Calculated properties

Q: What does r2SCAN+U give for monoclinic Li2Co(SO4)2 (remark: without LO-TO splitting)?
A: The highest Γ-point phonon frequency is 1247 cm⁻¹.

Q: What does r2SCAN+rVV10 give for SrAg2(CO3)2 [P-3] (remark: has imaginary modes; without LO-TO splitting)?
A: The highest Γ-point phonon frequency is 1404 cm⁻¹.

Task: estimate the PET-OMAD-S (machine-learned potential) result for KNa2SbO4 [I-42m] (remark: without LO-TO splitting).
Answer: highest Γ-point phonon frequency 688 cm⁻¹

Q: What does PET-OMat-S (machine-learned potential) give for Pd3Ga2B [Pmm2] (remark: without LO-TO splitting)?
A: The highest Γ-point phonon frequency is 386 cm⁻¹.

Task: estimate the rVV10 result for Mg2BrI3 [Pm] (ε_[010] = -1.5%, uniaxial) (remark: without LO-TO splitting).
Answer: highest Γ-point phonon frequency 261 cm⁻¹

Task: estimate the DFT (r2SCAN) result for spinel ZnCo2O4 (remark: without LO-TO splitting).
Answer: highest Γ-point phonon frequency 725 cm⁻¹
In the lab, ZnCo2O4 (Fd-3m) shows a highest zone-centre phonon of 717.8 cm⁻¹ (film, resonance Raman).

Task: estimate the DFT (r2SCAN) result for Cs2AuBr [Fm-3m] (remark: without LO-TO splitting).
Answer: highest Γ-point phonon frequency 71 cm⁻¹

Task: estimate the DFT (PBEsol) result for Sn5Ge4C3 [Cm] (remark: without LO-TO splitting).
Answer: highest Γ-point phonon frequency 951 cm⁻¹

Task: estimate the hybrid DFT (HSE06) result for TaNi2Cu [I4/mmm] (remark: without LO-TO splitting).
Answer: highest Γ-point phonon frequency 234 cm⁻¹

Q: What does SevenNet-0 (machine-learned potential) give for Ca2MgNAs [P4/mmm] (remark: without LO-TO splitting)?
A: The highest Γ-point phonon frequency is 442 cm⁻¹.

Task: estimate the r2SCAN+D3(BJ)-ATM result for RbHS [Cmcm] (remark: without LO-TO splitting).
Answer: highest Γ-point phonon frequency 2636 cm⁻¹

Q: What does SevenNet-0 (machine-learned potential) give for Zr2Zn3Ge [Pmm2] (remark: without LO-TO splitting)?
A: The highest Γ-point phonon frequency is 240 cm⁻¹.

Task: estimate the DFT (PBEsol) result for Ca2NI [P63/mmc] (remark: without LO-TO splitting).
Answer: highest Γ-point phonon frequency 463 cm⁻¹

Q: What does DFT (r2SCAN) give for CaCoNiSi2 [I-4m2] (remark: without LO-TO splitting)?
A: The highest Γ-point phonon frequency is 376 cm⁻¹.

Q: What does PBE+D3 give for LiH [Fm-3m] (remark: without LO-TO splitting)?
A: The highest Γ-point phonon frequency is 682 cm⁻¹.
Measurements on it find a highest zone-centre phonon of 590.4 cm⁻¹ (zone-centre TO phonon).

Task: estimate the GFN1-xTB (tight binding) result for Sn3Ge12Si [P3m1] (remark: without LO-TO splitting).
Answer: highest Γ-point phonon frequency 341 cm⁻¹